We ran r2SCAN+rVV10 on BiIr2O7 in Pmm2 (remark: the magnetic order is undecided) and found that its highest magnetic moment on any atom is 0.58 μB, its magnetization is 0.10 T, its magnitude of the spin polarisation of the Fermi-level density of states is 94 % and its magnetic energy difference ΔE = E_other − E_FM (lowest-energy other order) is -114 meV per magnetic atom.
We ran r²SCAN on Mn3Ni9Ga4 in P4/mmm and found that its highest magnetic moment on any atom is 3.62 μB, its magnetization is 0.95 T, its magnitude of the spin polarisation of the Fermi-level density of states is 0.00 % and its magnetic energy difference ΔE = E_other − E_FM (lowest-energy other order) is 24 meV per magnetic atom.
When orthorhombic Fe3In in Pmmn, orthorhombic is calculated with r²SCAN, the highest magnetic moment on any atom is 2.85 μB, the magnetization is 1.649 T, the magnitude of the spin polarisation of the Fermi-level density of states is 39 % and the magnetic energy difference ΔE = E_other − E_FM (lowest-energy other order) is 32 meV per magnetic atom.
When hexagonal MnNiGe in P63/mmc, hexagonal is calculated with r²SCAN, the highest magnetic moment on any atom is 3.76 μB, the magnetization is 0.00 T, the magnitude of the spin polarisation of the Fermi-level density of states is 0.00 % and the magnetic energy difference ΔE = E_other − E_FM (lowest-energy other order) is -17 meV per magnetic atom.
We ran r²SCAN on monoclinic Nd2CoGe2 in C2/m, monoclinic (remark: 4f moments left out) and found that its highest magnetic moment on any atom is 1.49 μB, its magnetization is 0.08 T, its magnitude of the spin polarisation of the Fermi-level density of states is 9 % and its magnetic energy difference ΔE = E_other − E_FM (lowest-energy other order) is -22 meV per magnetic atom.
When PrCrO4 in I41/amd is calculated with r2SCAN+U (remark: 4f moments left out), the highest magnetic moment on any atom is 0.75 μB, the magnetization is 0.00 T and the magnetic energy difference ΔE = E_other − E_FM (lowest-energy other order) is -10 meV per magnetic atom.
We ran r2SCAN+rVV10 on monoclinic MgMn2Rh2P4 in P21/m, monoclinic and found that its highest magnetic moment on any atom is 3.26 μB and its magnetic energy difference ΔE = E_other − E_FM (lowest-energy other order) is -123.6 meV per magnetic atom.
We ran r²SCAN on Mn6Ni16Si7 G-phase and found that its highest magnetic moment on any atom is 3.91 μB, its magnetization is 0.00 T, its magnitude of the spin polarisation of the Fermi-level density of states is 0.00 % and its magnetic energy difference ΔE = E_other − E_FM (lowest-energy other order) is -36 meV per magnetic atom.
We ran r²SCAN on monoclinic Mg2NiNb2O8 in C2/c, monoclinic (remark: the magnetic order is undecided) and found that its highest magnetic moment on any atom is 1.65 μB, its magnetization is 0.16 T and its magnetic energy difference ΔE = E_other − E_FM (lowest-energy other order) is 0.0 meV per magnetic atom.
When orthorhombic Fe13Ni3 in Amm2, orthorhombic is calculated with r²SCAN, the highest magnetic moment on any atom is 2.92 μB, the magnetization is 2.41 T, the magnitude of the spin polarisation of the Fermi-level density of states is 60 % and the magnetic energy difference ΔE = E_other − E_FM (lowest-energy other order) is 79 meV per magnetic atom.
When melilite-type Sr2CoGe2O7 is calculated with r2SCAN+U, the highest magnetic moment on any atom is 2.50 μB, the magnetization is 0.00 T and the magnetic energy difference ΔE = E_other − E_FM (lowest-energy other order) is -3 meV per magnetic atom. In experiments on it, the ordered moment is 2.81 μB (for Co, 2.5 K, neutron powder diffraction) and the saturation moment per atom is 0.275 μB (in a saturating field, along c, 1.4 K, pulsed-field magnetization).
We ran r²SCAN on beta-MnB and found that its highest magnetic moment on any atom is 2.15 μB, its magnetization is 1.46 T, its magnitude of the spin polarisation of the Fermi-level density of states is 27 % and its magnetic energy difference ΔE = E_other − E_FM (lowest-energy other order) is 114 meV per magnetic atom. Experiment gives MnB (Pnma) a saturation moment per atom of 0.915 μB (FeB type).